DFT results

When spinel CdAl$_{2}$O$_{4}$ is calculated with a hybrid's calculation of manganese's light (HSE06 ΔSCF on r2SCAN+U's structure, scaled to measurement), the Mn²⁺ photoluminescence (PL) energy is 2.4 eV.
When Mg$_{2}$SCl$_{2}$ (space group #164) is calculated with a hybrid's calculation of manganese's light (HSE06 ΔSCF on r2SCAN+U's structure, scaled to measurement), the Mn²⁺ photoluminescence (PL) energy is 1.878 eV.